Simulation summary

r²SCAN predicts that HfNbVN3 in Cm has an electron-phonon coupling strength λ of 0.419 and a conduction-electron mean free path at 300 K of 3.135 nm.
r2SCAN+rVV10 gives C15H13Br2ClN2O3 in P-1 a 2p orbital population per N atom (occupied states) of 3.3, an occupied N 2p band center relative to the valence band maximum of -5.68 eV, a 4p orbital population per Br atom (occupied states) of 5.0, an occupied Br 4p band center relative to the valence band maximum of -2.64 eV, a 3p orbital population per Cl atom (occupied states) of 5.1 and an occupied Cl 3p band center relative to the valence band maximum of -3.49 eV.
r2SCAN+SOC gives CaBiO3 in P21/c (remark: The undoped crystal's own electrons and holes change the coefficient by 10 μV/K or more up to 10¹⁹ per cm³ at 900 K, and the second set's often at heavier doping and lower temperature too. Those values hang on the gap, and on giving electrons and holes the same relaxation time. r2SCAN usually makes a gap too narrow. HSE06 gives these bands a gap of 1.44 eV) an undoped Seebeck coefficient α at 600 K (scattering rate ∝ DOS) of -680 uV/K and an undoped Seebeck coefficient α at 900 K (scattering rate ∝ DOS) of -439 uV/K.
r²SCAN gives Ca2AuGa7 in P4mm an atomic volume of 20 Å³/atom.
LDA predicts that In5Ga2ScN8 in P3m1 has a computed energy gap of 0.4 eV.
r²SCAN gives Ba5Pt2O9(O2) in C2/c a bulk/shear modulus ratio of 2.45, a speed of sound (longitudinal) of 4.32 km s⁻¹, a transverse acoustic velocity of 2.22 km s⁻¹, an average elastic wave velocity vm of 2.49 km s⁻¹, a Debye temp. of 296 K and an amorphous limit of the lattice thermal conductivity of 0.78 W/(m K).
r2SCAN+rVV10 predicts that Ta(110) on ThTe(110) has a work of separation W_sep of 2.76 J m-2, a shortest interatomic distance across the interface of 2.92 Å and a Φ(Ta) − Φ(ThTe) of 2.33 eV.
r²SCAN predicts that BaAg2Ge2 in I4/mmm (+2.4% uniaxial strain along [100]) has a computed energy gap of 0.0 eV.
PBEsol predicts that Ta3NbW2Zn2 in I4mm has an atomic volume of 16 Å³/atom.
r²SCAN predicts that ScCo2NiB in P4/mmm has a largest local spin moment inside an integration sphere of 1.19 μ_B, a mean spin splitting ⟨ΔEs⟩ of the filled bands (topmost 1 eV) of 0.293 eV, an average spin splitting in the lowest 1 eV of unoccupied states of 0.37 eV, a maximal spin polarization P of the charge current of 6 % and an E(best non-AM order) − E(best AM order) of 5.0 meV per magnetic atom.
GW (G₀W₀@HSE06) gives Cs2HfI3Cl3 in Fmm2 a computed minimum direct energy gap of 4.859 eV.
PET-MAD-S 1.6 (machine-learned potential) gives AgPt2Zn2Ga2 in R-3m a lowest Γ-point phonon frequency excluding acoustic modes (imaginary reported as negative) of 48.82 cm-1.
HSE06+D3(BJ) gives Sb in R-3m an atomic volume of 30 Å³/atom. Measurements on Sb (Pm-3m) find a volume of 31.55 Å³/atom (diffraction).
r²SCAN predicts that Cd2ZnS3 in Imm2 has a Vzz at the Cd nucleus of -1.49 ×10²¹ V/m², a cadmium electric field gradient (EFG) asymmetry parameter of 0.23, a Vzz at the Zn nucleus of -1.07 ×10²¹ V/m², a zinc electric field gradient (EFG) asymmetry parameter of 0.94, an absolute value of the nuclear quadrupole coupling constant of zinc of 3.16 MHz and a highest nuclear quadrupole resonance frequency of zinc of 0.842 MHz.
r²SCAN gives Nb2VPt in P42/mmc a real relative permittivity (n² − k²) at 633 nm of -4.8 and an imaginary permittivity ε″ at 633 nm of 34.
r²SCAN predicts that Ba2Mg4AgSn3 in P-4m2 has an atomic volume of 29 Å³/atom.
r2SCAN+rVV10 gives SrSn2Se3 in Immm an electron effective mass me* along the b direction of 0.069 m_0, an electron effective mass along a of 0.67 m_0 and an effective electron mass in the c direction of 0.68 m_0.
r2SCAN+rVV10 gives Ca3SbP in Pmmn (at 300 K) a phonon frequency below which 50% of the heat is carried for a grain size of 100 nm of 88 cm-1 and a phonon frequency below which 90% of the heat is carried for a grain size of 100 nm of 214 cm-1.
LDA predicts that Sc5AlSb6 in R3 (remark: doubtful: it includes the strain energy of another functional's geometry) has a ΔHf of -0.6 eV/atom.
HSE06 gives In2B2AsP3 in Pm an atomic volume of 18 Å³/atom.
BEEF-vdW gives zinc blende NiN an atomic volume of 10 Å³/atom.
HSE06 gives orthorhombic NaOH a computed energy gap of 4.9 eV.
GFN1-xTB (tight binding) gives Ti2Se3 in R-3m (+2% uniaxial strain along [11-20]) an average DOS within approximately ±0.2 eV of the Fermi level of 4.744 states/eV per atom, an energy relative to the unstrained structure of 2.206 meV per atom and an axial stress under uniaxial loading (tensile positive) of 1.689 GPa.
r2SCAN+rVV10 gives CdC10N2H8Br2 in Cmmm a hole density-of-states effective mass of 3.1 m_0, a 300 K effective density of valence-band states NV of 1.4e+20 cm^-3 and an energy spacing of the two uppermost valence bands of 0.37 eV.